Computed values

crystal; symmetry; case; functional; E_f [eV atom⁻¹]; measured
LaAuSn; P6₃mc; -; r2SCAN+D3(BJ)-ATM; -0.97; -
CsLi2TlCl4; P-4m2; -; r2SCAN+rVV10; -1.91; -
ordered SrSe₀.₅S₀.₅; R-3m; -; r2SCAN; -2.41; -
Nb₂CIn MAX phase; P6₃/mmc; -; r2SCAN; -0.55; -
CuC₄N₃; P1; -; r2SCAN+D4; 0.46; -
YbMnSb2; P4/nmm; -; r2SCAN; -0.70; -
Na₂SnP₄O₁₂; P4/n; -; r2SCAN; -2.26; -
LiLa₂RuO₆; P2₁/c; -; r2SCAN; -2.71; -
LiMgBr₃; R-3; -; r2SCAN+rVV10; -1.70; -
germanium(IV) oxide; Pna2₁; -; r2SCAN+rVV10; -1.77; GeO2 (phase not stated): formation enthalpy -580 kJ/mol (298 K)
Y₂PtTl; P4/mmm; -; r2SCAN; -0.92; -
LuZn₃N₃; P6₃/mmc; -; HSE06; -0.52; -
NaPS₃; P2₁; -; HSE06; -0.64; -
As₂Te₁₂Cl₄; C2; -; r2SCAN+D4; -0.23; -
SnSb₂As₂; R-3m; -; rev-vdW-DF2; 0.04; -
NaInBi₂; P4/mmm; -; r2SCAN; -0.16; -
yttrium tribromide; P6₃/mcm; -; r2SCAN+rVV10; -2.06; YBr3 (R-3): formation enthalpy -845.6 kJ/mol (298 K, solution calorimetry in 4 N HX)
NiCdSb₂; P-3m1; treated as non-magnetic; r2SCAN; -0.10; -
La₂Ge₂Te; I4/mmm; -; PBE; -0.91; -
Pb2(SO4)F2; C2/c; -; PBE; -1.75; -
NO₃I; P2₁2₁2₁; -; r2SCAN+rVV10; -0.12; -
GdThGe₄; P6/mmm; -; r2SCAN; -0.53; -
La₅NiPb₃; P6₃/mcm; -; PBE; -0.54; -
Zr₂AlN; P6₃/mmc; -; r2SCAN; -1.20; -
NaBi₂Cl₃; P6/mmm; -; r2SCAN; -0.97; -
Lu3Ru9Ge2B4; P6/mmm; -; r2SCAN; -0.49; -
1T-palladium ditelluride; -; -; r2SCAN+rVV10; -0.35; formation enthalpy -75.75 kJ/mol (298.15 K, solution calorimetry)
iron orthotantalate; I4₁md; -; PBE; -2.14; -
LaYMn₄; F-43m; -; r2SCAN; -0.01; -
BaCaB4O8; P2; -; r2SCAN; -2.88; -
Ca₄BeSi₂N₆; Fddd; -; r2SCAN; -1.24; -
ThPt₂Cu; P6₃/mmc; -; r2SCAN; -0.93; -